{"formula": "InYLa4", "sg": "P2_1/m", "xc": "r2SCAN", "remark": "metallic, and in good metals electrons carry most of the heat", "ratio of bulk to shear moduli (K/G)": 1.89, "compressional wave velocity [km/s]": 3.01, "shear wave velocity [km/s]": 1.68, "average sound velocity [km/s]": 1.87, "ΘD [K]": 173, "minimum phonon thermal conductivity [W/m-K]": 0.34}
{"formula": "Al6Sr5", "sg": "P-6m2", "case": "Ba_{Sr} (14-fold site), 1 in 20", "xc": "HSE06", "DOS within ~0.4 eV of EF [states/eV per atom]": 0.490}
{"formula": "Hf2SnS6", "sg": "P-31m", "case": "sheet, 2 layers", "xc": "r2SCAN+D3(BJ)", "cleavage energy [J/m²]": 0.32}
{"formula": "CuCeO3", "sg": "R-3c", "xc": "SevenNet-l3i5 (machine-learned potential)", "formation enthalpy [eV/atom]": -2.11}
{"formula": "IrTi3N", "sg": "Cmcm", "xc": "r2SCAN", "N(EF) [per eV per atom]": 0.36}
{"formula": "Ga2Au2ScY", "sg": "P-3m1", "xc": "r2SCAN", "interband contribution to ε2 at 3 eV": 10, "interband contribution to ε2 at 5 eV": 11}
{"formula": "SnB5O7F3", "sg": "Cmc2_1", "case": "(010) slab, terminated by 2 F, with F beneath, from the bulk band edges", "xc": "r2SCAN", "surface electron affinity χ [eV]": 2.56}
{"formula": "AgIn2Sc3Se8", "sg": "R3m", "xc": "PBEsol", "lowest optical phonon frequency at Γ (imaginary shown as negative) [cm^-1]": 40.19}
{"formula": "Sc3B2N5", "sg": "I-4m2", "xc": "PET-MAD-S 1.6 (machine-learned potential)", "V/N [Å³/atom]": 10.5}
{"formula": "BaIn4O7", "sg": "Pmmn", "xc": "PBEsol", "formation enthalpy [eV/atom]": -1.78}
{"formula": "RbAlF4", "sg": "Pmmn", "xc": "r2SCAN", "second-order elastic constant C11 [GPa]": 128, "second-order elastic constant C12 [GPa]": 1.4, "second-order elastic constant C13 [GPa]": 24.6, "second-order elastic constant C22 [GPa]": 131, "second-order elastic constant C23 [GPa]": 27.4, "second-order elastic constant C33 [GPa]": 88.4}
{"formula": "melt-quenched amorphous Ta–Ni–Ti (71 at.% Ta, 18 at.% Ni and 11 at.% Ti)", "xc": "r2SCAN", "remark": "a learned potential made the glass; this method failed its lab check", "κ_total(600 K) [W/m-K]": 10.4}
{"formula": "Ti4AcCa3O12", "sg": "Pm", "xc": "r2SCAN+U", "maximum ρλ over the transport axes [×10⁻¹⁶ Ω m²]": 54.3, "transport spin polarisation [%]": 100}
{"formula": "Mg2Ca2Sr", "sg": "P2_1/m", "xc": "r2SCAN", "magnetic moment [μ_B/atom]": 0.02}
{"formula": "half-Heusler RhHfSb", "xc": "r2SCAN", "cV(298 K) [kJ/(kg K)]": 0.177}
{"formula": "Au3F8", "sg": "P2_1/c", "xc": "r2SCAN+rVV10", "one-dimensional r.m.s. amplitude of vibration of gold atoms at 0 K [Å]": 0.036, "one-dimensional r.m.s. amplitude of vibration of fluorine atoms at 0 K [Å]": 0.067}
{"formula": "Ho2O3", "sg": "Ia-3", "xc": "r2SCAN", "V/N [Å³/atom]": 14.6, "measured": "volume = 14.91 Å³/atom (diffraction)"}
{"formula": "Ba7LaMnNb15O48", "sg": "P1", "xc": "r2SCAN", "formation enthalpy [eV/atom]": -3.08}
{"formula": "Ga2GeO5", "sg": "Cmcm", "case": "hole transport", "xc": "r2SCAN + spin-orbit coupling", "thermoelectric power at 300 K and a carrier density of 1e+18 cm⁻³ [uV/K]": 660, "thermoelectric power at 300 K and a carrier density of 1e+19 cm⁻³ [uV/K]": 462, "thermoelectric power at 300 K and a carrier density of 1e+20 cm⁻³ [uV/K]": 267, "thermoelectric power at 300 K and a carrier density of 1e+21 cm⁻³ [uV/K]": 104}
{"formula": "beta-FeSO4", "xc": "HSE06+D3", "remark": "D3 may have made this false", "formation enthalpy [eV/atom]": -1.63, "measured": "FeSO4 (phase not stated): formation enthalpy = -928.4 kJ/mol (298 K)"}
{"formula": "Fe2Co2Ni5", "sg": "C2/m", "xc": "r2SCAN", "V/N [Å³/atom]": 10.9}
{"formula": "Ba2Au", "sg": "I4/mmm", "xc": "HISS", "lowest optical phonon frequency at Γ (imaginary shown as negative) [cm^-1]": 49.11}
{"formula": "Al5Ag2", "sg": "R-3m", "xc": "r2SCAN", "second-order elastic constant C11 [GPa]": 131, "second-order elastic constant C12 [GPa]": 70.5, "second-order elastic constant C13 [GPa]": 82.0, "second-order elastic constant C33 [GPa]": 160, "second-order elastic constant C44 [GPa]": 45.2, "second-order elastic constant C14 [GPa]": -13.8}
{"formula": "Al3Co5", "sg": "P3m1", "case": "on the lattice of Cu5Al3", "xc": "PBEsol+DMFT", "largest persistent d-electron local moment in the paramagnet [Bohr magnetons]": 1.144, "largest instantaneous d-electron local moment [Bohr magnetons]": 1.753, "quasiparticle mass enhancement 1/Z": 2.531}